Crystal  Symmetry  Case  Theory  Remark  Result  experimental value
PdMnSeS3  #8  +1.6% axial strain in the [010] direction  r2SCAN+rVV10  -  V/N 19 A^3/atom  -
NbPtCu4  F-43m  +0.8% biaxial strain in the (110) plane  MACE-MPA-0 (machine-learned potential)  -  lowest ω_opt(Γ) (< 0 if imaginary) 83.25 cm-1  -
Fe1.5Cr1.5C  #62  chemically disordered alloy  DFT (r2SCAN)  -  average magnitude of the local Cr spin moment (atomic spheres) 0.89 μB; average magnitude of the local Fe spin moment (atomic spheres) 2.30 μB  -
KSbS2  #15  +1.5% axial strain in the [010] direction  DFT (PBEsol)  -  lowest ω_opt(Γ) (< 0 if imaginary) 53.27 cm-1; average κL at 300 K 1.257 W/mK; directionally averaged lattice thermal conductivity at 300 K without isotope scattering 1.261 W/mK  unstrained KSbS2 (C2/c): thermal conductivity 1.58 W/(m K) (300 K)
AlMg2Y3  #123  -  DFT (PBEsol)  -  lowest ω_opt(Γ) (< 0 if imaginary) 82.35 cm-1; phonon-limited in-plane resistivity ρab at 300 K 82.10 μΩ-cm; 300 K lattice-scattering resistivity along c 83.69 μΩ-cm; electron-phonon mass enhancement parameter λ 0.547; electron mean free path at 300 K 2.861 nm  -
LaPd7Bi2  I4/mmm  -  DFT (r2SCAN)  -  density of states at the Fermi energy including spin-orbit interaction 0.35 per eV per atom  -
CaPdB2O6  #148  free carriers (electrons)  r2SCAN+SOC  -  absolute Seebeck coefficient S(T = 900 K) at doping level N = 1e+18 cm⁻³ -854 μV/K; absolute Seebeck coefficient S(T = 900 K) at doping level N = 1e+19 cm⁻³ -656 μV/K; absolute Seebeck coefficient S(T = 900 K) at doping level N = 1e+20 cm⁻³ -457 μV/K; absolute Seebeck coefficient S(T = 900 K) at doping level N = 1e+21 cm⁻³ -258 μV/K  -
TlNd2  #194  -  DFT (r2SCAN)  -  mean ε2 over 800–2500 nm (interband only, no Drude term) 29  -
lithium niobite (NbLiO2)  -  -  DFT (r2SCAN)  -  cell length a 2.903 Å; c-axis length 10.42 Å; ρ 5.760 g cm⁻³; average distance from each atom to its closest neighbor 2.116 Å; shortest Nb–neighbor distance in the first coordination shell 2.136 Å; distance from niobium to the furthest atom in its first coordination sphere 2.136 Å  a = 2.9, c = 10.46 Å (experimental value quoted from earlier work)
ZnMgYCa  #99  -  DFT (r2SCAN)  -  real part of the dielectric function at 633 nm -4.1; ε2 at 633 nm 12  -
InSbSe  #8  -  r2SCAN+rVV10 and r2SCAN  -  Frohlich constant for electrons 0.348; binding energy of the electron polaron 5.9 meV; electron-polaron mass m_pol 0.19 m_e; hole–LO-phonon Fröhlich coupling αh 0.670; E_bind of the hole polaron 11 meV; polaron-renormalised hole mass 0.64 m_e  -
SrBaOTe  #63  -  r2SCAN+rVV10  -  number of electrons in occupied 5p states per Te atom 5.3; occupied Te 5p band center relative to the valence band maximum -1.31 eV  -
MnGaSn  I4/mmm  (001) surface, 12.2 Å film  PBEsol+SOC  -  average DOS within approximately ±0.2 eV of the Fermi level 0.749 states/eV per atom; maximum spin magnetic moment on a single atom 2.414 μB; maximum absolute local orbital moment 0.025 μB  -
Sc3CoAl3Ge2  P-62m  -  DFT (PBEsol)  -  calculated energy band gap 0.0 eV  -
Ca2SrN  #166  -  r2SCAN+rVV10  -  L* (CIELAB colour) 68; a* coordinate in CIELAB color space 4; color parameter b* 21; CIELAB chroma 21  -
PaLiO3  #167  -  DFT (r2SCAN)  -  modulus of rigidity (G) 59 GPa; Young's modulus E 154 GPa  -
InZn2IrBa  #123  -  DFT (r2SCAN)  -  unscreened plasma frequency 2.97 eV; rms band velocity at the Fermi level 4.24 ×10⁵ m/s; ρ·λ 28.3 ×10⁻¹⁶ Ω m²; minimum plasma energy ħω_p 2.87 eV; largest principal value of ωp 3.02 eV; resistivity–mean free path product along the best axis 25.7 ×10⁻¹⁶ Ω m²  -
Cmcm SnSe (010) grown on Pnnm RuSb2 (101)  -  -  r2SCAN+rVV10  -  work of separation 0.86 J/m2; minimum distance across the interface d_min 2.61 Å; potential step due to the interface dipole -0.74 eV  -
wurtzite ZnSe  #186  -  PBEsol+D3(BJ)  -  lowest ω_opt(Γ) (< 0 if imaginary) 48.55 cm-1; orientationally averaged electronic relative permittivity εr,∞ 7.192; direction-averaged n(0) 2.682  ZnSe (F-43m): refractive index 2.44 (at 2000 nm, 298 K); ZnSe (zincblende, F-43m): electronic permittivity 6.2 (300 K)
ordered Mg0.5Cd0.5O  #166  Mg_i  DFT (r2SCAN)  with the framework broken  Mg binding energy (one added atom) -3.09 eV  -
K3Cs3TeS2Se3  #146  -  DFT (r2SCAN)  -  hole effective mass mh* harmonically averaged over directions 3.124 m_e; G_VRH 7.06 GPa; modulus of elasticity (Hill average) 18.28 GPa; enthalpy of mixing ΔH_mix from the P3m1 end members CsKTeSe and CsKSSe 5.614 meV/atom; νH 0.295; longitudinal acoustic velocity (polycrystalline average) 2.745 km/s  -
NpSrNa2Cl8  #10  -  r2SCAN+rVV10  -  minimum Np–Cl interatomic distance 2.60 Å; minimum Na–Cl interatomic distance 2.68 Å; minimum Sr–Cl interatomic distance 2.76 Å  -
rhombohedral AlLaO3  -  V_O–V_La  hybrid DFT (HSE06)  -  association energy for V_La^{×} + V_O^{••} ⇌ (V_La-V_O)^{••} (positive if bound) 0.40 eV; association energy for V_La′ + V_O^{••} ⇌ (V_La-V_O)^{•} (positive if bound) 0.78 eV; association energy for V_La′′ + V_O^{••} ⇌ (V_La-V_O)^{×} (positive if bound) 1.00 eV; association energy for V_La′′′ + V_O^{••} ⇌ (V_La-V_O)′ (positive if bound) 1.27 eV; association energy for V_La′′′ + V_O^{•} ⇌ (V_La-V_O)′′ (positive if bound) 0.55 eV; association energy for V_La′′′ + V_O^{×} ⇌ (V_La-V_O)′′′ (positive if bound) -0.08 eV  -
La3SiN4F  #62  -  DFT (r2SCAN)  -  average net Bader charge per La atom 1.96 e; average net Bader charge per Si atom 3.10 e; average net Bader charge per N atom -2.03 e; average net Bader charge per F atom -0.85 e  -